{"compound": "Li₁₂Ca₂La₂Te₃ (lithium calcium lanthanum telluride)", "space_group": "P4/nmm", "method": "PBEsol", "calculated band-gap energy [eV]": 0.0}
{"compound": "Li₄PbFeO₆ (lithium lead iron oxide)", "space_group": "C2", "method": "HSE06", "calculated band-gap energy [eV]": 1.7}
{"compound": "LiNbIrAl", "space_group": "P-42m", "system": "+0.8% biaxial strain in the (100) plane", "method": "HSEsol", "calculated band-gap energy [eV]": 0.0}
{"compound": "CsBe2MnCl8", "space_group": "P-1", "method": "r2SCAN+U+rVV10", "calculated band-gap energy [eV]": 0.3}
{"compound": "Sr₃TbRhO₆ (strontium terbium rhodium oxide)", "space_group": "R3̄c", "method": "HSE06", "remark": "4f levels left out", "calculated band-gap energy [eV]": 4.0}
{"compound": "PdPtNi6", "space_group": "P-6m2", "system": "1 + 1 superlattice", "method": "TASK", "calculated band-gap energy [eV]": 0.0}
{"compound": "RbKOsF6", "space_group": "P312", "method": "HSE06", "calculated band-gap energy [eV]": 2.3}
{"compound": "intermetallic Pt₆Zn₈Al (101̄1)", "space_group": "R3̄", "system": "11.7 Å thick film", "method": "LDA", "calculated band-gap energy [eV]": 0.0}
{"compound": "CdClHO", "space_group": "R3̄m", "method": "HSE06+D3", "calculated band-gap energy [eV]": 0.0}
{"compound": "intermetallic VWCr₂", "space_group": "Fm3̄m", "method": "r²SCAN", "calculated band-gap energy [eV]": 0.0}
{"compound": "rock-salt InP", "space_group": "Fm-3m", "measured": "InP (phase not stated): band gap = 1.42 eV (direct, extrapolated to 0 K (Varshni fit))", "method": "HSE06", "calculated band-gap energy [eV]": 0.0}
{"compound": "Cs₂LiMnCl₆ (cesium lithium manganese chloride)", "space_group": "Fm3̄m", "method": "LDA", "calculated band-gap energy [eV]": 0.0}
{"compound": "MnV2O6", "space_group": "C2/m", "measured": "band gap = 1.31 eV (powder, diffuse reflectance)", "method": "HSE06", "calculated band-gap energy [eV]": 2.6}
{"compound": "C₂Li₂N₂SeTe", "space_group": "P3m1", "method": "MGGAC", "calculated band-gap energy [eV]": 3.9}
{"compound": "CsNpTaO6", "space_group": "Imma", "method": "HSE06", "calculated band-gap energy [eV]": 3.4}
{"compound": "W0.119Mo0.881S2", "space_group": "P63/mmc", "system": "random alloy", "method": "HSE06", "calculated band-gap energy [eV]": 1.5}
{"compound": "Ca₂AuSb (calcium gold antimonide)", "space_group": "Fm3̄m", "method": "HSE06", "calculated band-gap energy [eV]": 0.3}
{"compound": "Cu₃S₃SeV", "space_group": "R3m", "system": "+1.5% axial strain along [112̄0] at fixed cross-section", "method": "r²SCAN", "calculated band-gap energy [eV]": 1.1}
{"compound": "intermetallic NbNi₆Al", "space_group": "P4/mmm", "method": "r²SCAN", "calculated band-gap energy [eV]": 0.0}
{"compound": "orthorhombic tridymite (SiO2)", "space_group": "C2221", "measured": "SiO2 (phase not stated): band gap = 9.0 eV (300 K)", "method": "B3LYP", "calculated band-gap energy [eV]": 7.6}
{"compound": "MgCdHgZnS4", "space_group": "Pm", "method": "BEEF-vdW", "calculated band-gap energy [eV]": 1.2}
{"compound": "CuMnPa₂O₈ (copper manganese protactinium oxide)", "space_group": "P1", "method": "r²SCAN", "calculated band-gap energy [eV]": 1.2}
{"compound": "intermetallic Au₄InSn₃", "space_group": "Pmm2", "system": "cell parameters taken from Au₄AgSn₃", "method": "optPBE-vdW", "calculated band-gap energy [eV]": 0.0}
{"compound": "Br₂HN₃Sr₆", "space_group": "P3̄m1", "method": "HSE06", "calculated band-gap energy [eV]": 2.9}